With r²SCAN+rVV10, we obtain for C15H13NO7S (P-1) a formation energy from the elements of -0.24 eV atom⁻¹. Calculations on NaPbBiTe3 (Imm2) with r²SCAN yield a formation energy from the elements of -0.58 eV atom⁻¹. With r²SCAN+rVV10, we obtain for C14H16CuN8O10 (P-1) a formation energy from the elements of -0.43 eV atom⁻¹. With r²SCAN-L, we obtain for V4ZnC2As (P-6m2) a formation energy from the elements of -0.49 eV atom⁻¹. Calculations on SrCaI4 (P2/m) with r²SCAN+rVV10 yield a formation energy from the elements of -1.88 eV atom⁻¹. With r²SCAN+rVV10, we obtain for Sc4P3Te (P63/mmc) a formation energy from the elements of -1.68 eV atom⁻¹. With r²SCAN+U+rVV10, we obtain for O22Re2W5 (C2) a formation energy from the elements of -2.01 eV atom⁻¹. With r²SCAN, we obtain for AlFe3 (I4/mmm) a formation energy from the elements of -0.16 eV atom⁻¹. Measurements on AlFe3 (Fm-3m) find a formation enthalpy of -78 kJ/mol (assessed experimental data). With BLYP, we obtain for BaAg2SnS4 (I222) a formation energy from the elements of -0.82 eV atom⁻¹. Calculations on FeCo5Ga6 (Immm) with r²SCAN yield a formation energy from the elements of -0.14 eV atom⁻¹. With r²SCAN, we obtain for Al2Co3InIr3Sc3 (Imm2) a formation energy from the elements of -0.68 eV atom⁻¹. With WC, we obtain for Y2Pt2In (P4/mbm) (remark: doubtful: it includes the strain energy of another functional's geometry) a formation energy from the elements of -1.10 eV atom⁻¹. Calculations on AlGa2Zn (P4/mmm) with r²SCAN yield a formation energy from the elements of 0.11 eV atom⁻¹. With r²SCAN, we obtain for Ga2Ir2NiZnZr3 (Amm2) a formation energy from the elements of -0.80 eV atom⁻¹. Calculations on Ca4Zn (I4/mmm) with PET-OMAD-S (machine-learned potential) yield a formation energy from the elements of -0.09 eV atom⁻¹. With B3LYP, we obtain for Li3NiCoMnO6 (C2) a formation energy from the elements of -1.95 eV atom⁻¹. Calculations on Al7CuZr4 (R-3m) with r²SCAN yield a formation energy from the elements of -0.60 eV atom⁻¹. With GGA-PBE, we obtain for Se5SnSr2 (P21212) a formation energy from the elements of -1.18 eV atom⁻¹. With GGA-PBEsol, we obtain for AlGa2N2P (Imm2) a formation energy from the elements of -0.56 eV atom⁻¹. Calculations on MnCo3Ga4 (P4/mmm) with r²SCAN (remark: doubtful: it includes the strain energy of another functional's geometry) yield a formation energy from the elements of -0.18 eV atom⁻¹. Calculations on Ga2MoNi9 (P4/mmm) with r²SCAN yield a formation energy from the elements of -0.21 eV atom⁻¹. Calculations on LiPd2Pt (P4/mmm) with WC yield a formation energy from the elements of -0.29 eV atom⁻¹. Calculations on KNaCaO2 (P-3m1) with r²SCAN+rVV10 yield a formation energy from the elements of -1.97 eV atom⁻¹. Calculations on Ni14PtAu (Amm2) with r²SCAN yield a formation energy from the elements of 0.06 eV atom⁻¹.